First-principles data

Nb1 O5 Si1 Yb1 [P-1, triclinic]
functional: r2SCAN meta-GGA
mean atomic volume: 12.3 Å^3/atom

Fe1 N2 W1 [P6<sub>3</sub>/mmc, hexagonal]
functional: r2SCAN meta-GGA
mean atomic volume: 9.8 Å^3/atom

alpha-BaCu<sub>2</sub>S<sub>2</sub>
functional: r2SCAN meta-GGA
mean atomic volume: 19.3 Å^3/atom
experimental value: volume 19.51 Å³/atom (diffraction)

Cl4 Cs2 I2 Sn1 [I4/mmm, tetragonal]
functional: HSE06 hybrid DFT
mean atomic volume: 38.3 Å^3/atom

Cd3GeI8 [R-3m], +1% biaxial strain in the (0001) plane
functional: vdW-DF-cx
mean atomic volume: 35.8 Å^3/atom

chalcopyrite ZnSnN2 [I-42d]
functional: r2SCAN meta-GGA
mean atomic volume: 13.5 Å^3/atom

Mo1 Nb2 Ru3 [P4/mmm, tetragonal]
functional: PET-OMat-S (machine-learned potential)
mean atomic volume: 15.7 Å^3/atom

ordered Mg<sub>0.2</sub>Hg<sub>0.8</sub>Te [I-4, tetragonal]
functional: r2SCAN meta-GGA
mean atomic volume: 35.0 Å^3/atom

Ba1 H1 N1 [I4mm, tetragonal]
functional: DFT (PBEsol)
mean atomic volume: 16.8 Å^3/atom

As1 Cs1 Mg1 S3 [P2<sub>1</sub>/m, monoclinic]
functional: r2SCAN+rVV10
mean atomic volume: 27.6 Å^3/atom

Nb1 Pd1 S3 [P2<sub>1</sub>/m, monoclinic]
functional: r2SCAN+rVV10
mean atomic volume: 18.3 Å^3/atom

Cu1 O3 Ta1 [R-3, rhombohedral]
functional: r2SCAN+U
mean atomic volume: 11.7 Å^3/atom

AlB2-type NbB<sub>2</sub>
functional: WC
mean atomic volume: 9.2 Å^3/atom

tetragonal SrSnO3 [I4/mcm], -1.2% uniaxial strain along [110]
functional: DFT (PBEsol)
mean atomic volume: 13.2 Å^3/atom
experimental value: unstrained SrSnO3 (Pnma): volume 13.13 Å³/atom (diffraction)

DyCo0.5Ru0.5Si [Pnma], random alloy
functional: r2SCAN meta-GGA
mean atomic volume: 17.1 Å^3/atom

O3 Te1 [R-3c, rhombohedral]
functional: r2SCAN meta-GGA
mean atomic volume: 11.5 Å^3/atom
experimental value: volume 11.35 Å³/atom (diffraction)